Simulation summary

With r²SCAN, we obtain for monoclinic Sr₂NiGa₂ (C2/m) an average volume per atom of 25 Å3/atom.
With r²SCAN, we obtain for cubic BN (F4̄3m) an average volume per atom of 6 Å3/atom. Measurements on BN (F-43m) find a volume of 5.91 Å³/atom (diffraction).
With DFT-LDA, we obtain for monoclinic GaSb₄As₅ (Cm) an average volume per atom of 30 Å3/atom.
Calculations on tetragonal MgPdPtZn (I4̄m2) with r²SCAN yield an average volume per atom of 15 Å3/atom.
Calculations on rhombohedral LiNiO₂ (at a pressure of 4 GPa) with GGA-PBEsol yield an average volume per atom of 8 Å3/atom.
Calculations on orthorhombic Bi₂Ge₂S₅ (Pnma) with r2SCAN+rVV10 yield an average volume per atom of 23 Å3/atom.
Calculations on trigonal Na₈Tl₇Ni₈SbF₄₈ (P3) with HSE yield an average volume per atom of 14 Å3/atom.
With HISS+SOC, we obtain for tetragonal Ta₃In (P4/mmm) ((100) in-plane biaxial strain of -1.2%) an average volume per atom of 18 Å3/atom.
Calculations on monoclinic SnPb₂STe₂ (C2/m) (atomic ordering with Immm symmetry) with HSE yield an average volume per atom of 31 Å3/atom.
With r²SCAN, we obtain for FeNi2Ir (Pmmn) an average volume per atom of 12 Å3/atom.
Calculations on tetragonal KTl₂CeOF₅ (I4mm) with r²SCAN yield an average volume per atom of 21 Å3/atom.
Calculations on tetragonal scheelite BiVO₄ with SevenNet-0+D3(BJ) (machine-learned potential) yield an average volume per atom of 13 Å3/atom. In experiments on BiVO4 (Pbcn), the volume is 13.44 Å³/atom (diffraction).
Calculations on tetragonal CsK₂TaPo₄ (I4̄2m) with r2SCAN+rVV10 yield an average volume per atom of 43 Å3/atom.
Calculations on tetragonal ScTi₂Si₂ (P4/mbm) with DFT-LDA yield an average volume per atom of 15 Å3/atom.
With GGA-PBEsol, we obtain for hexagonal LaAuSn (P6₃mc) ((0001) in-plane biaxial strain of -2%) an average volume per atom of 25 Å3/atom.
With rev-vdW-DF2, we obtain for BaAs2F8 (C2/m) an average volume per atom of 15 Å3/atom.